crystal	symmetry	system	observed	theory	remark	heat of formation [eV atom⁻¹]
Li2TlZn4GaS8	P-42m, tetragonal	-	-	r2SCAN+rVV10	-	-1.0
C17H15ClO5	P-1, triclinic	-	-	r2SCAN+rVV10	-	-0.3
Cu3O2(AsF6)	C2/m, monoclinic	-	-	r2SCAN+rVV10	-	-1.6
Na3MoO4Cl	P4/nmm, tetragonal	-	-	r2SCAN	-	-2.2
PbGe3S4	Pm	-	-	r2SCAN+rVV10	-	-0.4
B2 RuGa	Pm-3m	-	formation enthalpy = -70.8 kJ/mol (by direct synthesis calorimetry)	HSEsol	-	-0.5
CaAu3HgBi	R3m, rhombohedral	-	-	r2SCAN	-	-0.4
MgCoAu2B	P4/mmm, tetragonal	-	-	BEEF-vdW	-	0.0
Al5As2P3	R3m	-	-	PBEsol	-	-0.5
Hf2CoIn	P4/mmm, tetragonal	-	-	PBEsol	-	-0.3
ScZrTcRu	F-43m, cubic	-	-	r2SCAN	-	-0.4
TmAu3	Pmmn, orthorhombic	-	-	PBEsol	-	-0.8
C15 CaAl2	Fd-3m	-	formation enthalpy = -100 kJ/mol	rVV10	-	-0.3
Nb2AuC	R3m, rhombohedral	-	-	HSE06	doubtful: it includes the strain energy of another functional's geometry	-0.5
CdBeSiTe4	I-4, tetragonal	-	-	r2SCAN+rVV10	-	-0.3
Ti4MoWP4	P4/m, tetragonal	-	-	PET-OMAD-S (machine-learned potential)	-	-1.0
RhH3	R-3c	-	-	r2SCAN	-	0.1
Zr3SeS2	R32, rhombohedral	-	-	WC	-	-1.7
MgLa3S	Pmmm, orthorhombic	-	-	MS0	-	-0.8
Sc2LiCuO4	R-3m	1 + 1 superlattice	-	AM05	doubtful: it includes the strain energy of another functional's geometry	-2.6
CuNbVO6	P1, triclinic	-	-	PBEsol	-	-2.0
Sc3O5	P-1, triclinic	-	-	r2SCAN	-	-3.5
RbNa2CrF6	P21/c, monoclinic	-	-	r2SCAN+U	-	-3.0
GeSiAsP	P3m1	-	-	r2SCAN+rVV10	-	-0.1